First-principles data

In the lab, TmFeO3 (Pnma) shows a = 5.576, b = 7.584, c = 5.251 Å (diffraction, on the paper's own axes). B3LYP predicts that TmFeO3 [Pnma] has an a of 5.584 Å, a b of 7.653 Å and a lattice constant c of 5.252 Å.

DFT-r2SCAN gives NaPtPS4 [I4/mcm] an a of 7.318 Å, a lattice constant c of 12.45 Å, a volumetric mass density of 3.760 g/cm^3, a mean NN distance of 2.249 Å, a min. Pt–1NN distance of 2.332 Å and a d_max from Pt to its first coordination shell of 2.332 Å.